Computed values

tsumoite (bismuth monotelluride)
functional: HSE06 + spin-orbit coupling
undoped conductivity over relaxation time (a, 300 K): 9.9 ×10¹⁸ per Ω m s
undoped conductivity over relaxation time (a, 600 K): 15 ×10¹⁸ per Ω m s
undoped conductivity over relaxation time (a, 900 K): 20 ×10¹⁸ per Ω m s

Zr₃TiNb₃N₈ (R3̄m)
functional: r²SCAN
interband ε2 (3 eV): 6.2
interband ε2 (5 eV): 5.8

FeH3 (Pm-3m)
functional: r²SCAN
interband ε2 (3 eV): 12
interband ε2 (5 eV): 8.4

Al₃AsSb₂ (P4̄m2)
functional: HSE
calculated band gap: 1.4 eV

Mn₂Co₂NiIrAl₂ (P4̄m2)
functional: r²SCAN
bulk modulus: 191 GPa

RbGdHgSe3 (Cmcm)
functional: r2SCAN+rVV10
quadrupole coupling size (Gd): 245 MHz
highest NQR line (Gd): 123 MHz

LaMgGa (Pnma)
functional: r²SCAN
mean interband ε2 from 800 to 2500 nm: 26

Ba2CuOsO6 (I4/mmm)
functional: r²SCAN
mean on site force constant (Ba): 95 N/m
mean on site force constant (Cu): 119 N/m
mean on site force constant (Os): 652 N/m
mean on site force constant (O): 138 N/m

Na₈Mn₄O₁₁ (P1)
functional: r2SCAN+U shifted to the HSE06 gap
refractive index at long wavelengths: 2.02
electronic permittivity: 4.07
refractive index at 589 nm: 2.12
birefringence at long wavelengths: 0.177
birefringence at 589 nm: 0.217
Abbe number: 13

trigonal barium disilicide, +3.6% shear deformation between [0001] and [11̄00]
functional: PET-MAD-S 1.6 (machine-learned potential)
lowest optical phonon at the zone centre (negative if imaginary): 119.1 cm⁻¹

Sr₂(CN₂)F₂ (P3̄m1), electrons in the conduction band
functional: HSE06 + spin-orbit coupling
Seebeck coefficient at 600 K (doping 1e+18 per cm³): -525 μV/K
Seebeck coefficient at 600 K (doping 1e+19 per cm³): -328 μV/K
Seebeck coefficient at 600 K (doping 1e+20 per cm³): -148 μV/K
Seebeck coefficient at 600 K (doping 1e+21 per cm³): -38 μV/K

Ca2LuSbO6 (R-3)
functional: r²SCAN
energy above hull: 27 meV/atom
cohesive energy: 5.73 eV/atom
density: 6.02 g/cm³
formation energy with spin-orbit coupling: -2.921 eV/atom

Zn₃In₂S₆ (P3m1), at the r2SCAN+rVV10 geometry
functional: HSE
calculated band gap: 0.8 eV
measured: optical gap 2.74 eV (extrapolated as for an indirect gap, at room temperature, by diffuse reflectance, on a powder)

LiWF₅ (C2/c)
functional: HSE
sizes of the largest moments within atomic spheres (W): 0.91 μB

a-Ga₆Ge₃₇Te₅₇
functional: r2SCAN+rVV10
remark: a learned potential made the glass; this method failed its lab check; its conductivities tend to be low
Allen-Feldman thermal conductivity (600 K): 0.161 W/(m K)

Cu₂CdGeSe₃S (Cm)
functional: r²SCAN
quadrupole coupling size (S): 19.5 MHz
highest NQR line (S): 9.77 MHz